Calculated properties

Q: What does DFT (PBEsol) give for NbCrN [P4/nmm]?
A: The V/N is 10.9 Å3/atom.
When it is measured, the volume is 11.36 Å³/atom (diffraction).